Within r2SCAN+rVV10, Ag3AsSe4 (Pmn21) is found to have a cell volume per atom of 24.6 Å3/atom.
Within PBEsol, HfZr5C6 (P6/mmm) is found to have a cell volume per atom of 13.2 Å3/atom.
Y8Se3 (R-3m) was studied in PBEsol, where its cell volume per atom equals 27.6 Å3/atom.
Within r2SCANh, PtZn2Si (I-42d) is found to have a cell volume per atom of 16.9 Å3/atom.
Within PBEsol, LiCaCl3 (R3c) is found to have a cell volume per atom of 22.6 Å3/atom.
Am6ReO12 (R-3) was studied in r2SCAN, where its cell volume per atom equals 14.5 Å3/atom.
CaCo2Ga2 (P4/nmm) was studied in r2SCAN, where its cell volume per atom equals 16.6 Å3/atom.
In2HfSe3 (P21/m) was studied in r2SCAN+rVV10, where its cell volume per atom equals 26.9 Å3/atom.
Within r2SCAN, Hf3MoFe8 (R3m) is found to have a cell volume per atom of 14.1 Å3/atom.
NaAuGe (Imm2) was studied in r2SCAN, where its cell volume per atom equals 20.1 Å3/atom. Experiment gives NaAuGe (Imm2) a volume of 20.09 Å³/atom (diffraction).
Ba3Cd2Sb4 (C2/m) was studied in LDA+U, where its cell volume per atom equals 32.7 Å3/atom. Experimentally, it has a volume of 34.31 Å³/atom (120 K, diffraction).
Within r2SCAN+D4, caesium tetrachloromercurate (Pnma) is found to have a cell volume per atom of 35.7 Å3/atom. Experiment gives it a volume of 35.38 Å³/atom (diffraction).
A random alloy of Ag1.875Cu1.125PS4 (Pmn21) was studied in r2SCAN, where its cell volume per atom equals 19.7 Å3/atom.
ordered K0.5Li0.5PaS3 (R3) was studied in r2SCAN+rVV10, where its cell volume per atom equals 25.5 Å3/atom.
Sr2MgTeO6 (C2/m) was studied in SevenNet-0+D3(BJ) (machine-learned potential), where its cell volume per atom equals 12.6 Å3/atom.
Within r2SCAN+rVV10+SOC, C3H9ClPb (P21/m) is found to have a cell volume per atom of 11.5 Å3/atom.
Within r2SCAN+rVV10, BaSr2Co3O6 (C2) is found to have a cell volume per atom of 15.4 Å3/atom.
ZrFe3Si2 (C2/m) (no spin) was studied in r2SCAN, where its cell volume per atom equals 12.8 Å3/atom.
GdYCu2O4 (R-3m) was studied in r2SCAN, where its cell volume per atom equals 15.7 Å3/atom.
Within PET-MAD-S 1.6+D3(BJ) (machine-learned potential), Ga5N2P3 (R3m) is found to have a cell volume per atom of 16.3 Å3/atom.
bromellite (beryllium monoxide) was studied in optB86b-vdW, where its cell volume per atom equals 7.0 Å3/atom. Measurements on BeO (P63mc) find a volume of 6.90 Å³/atom (diffraction).
Within r2SCAN+U, K2Mo(BO3)2 (P-1) is found to have a cell volume per atom of 12.3 Å3/atom.
chalcostibite CuSbS2 (Pnma) (-1.6% biaxial strain in the (001) plane) was studied in PBEsol, where its cell volume per atom equals 19.6 Å3/atom. As measured, unstrained CuSbS2 (Pnma) has a volume of 20.70 Å³/atom (diffraction).
Within r2SCAN, Ca2VO3(AsO4) (Cm) is found to have a cell volume per atom of 14.6 Å3/atom.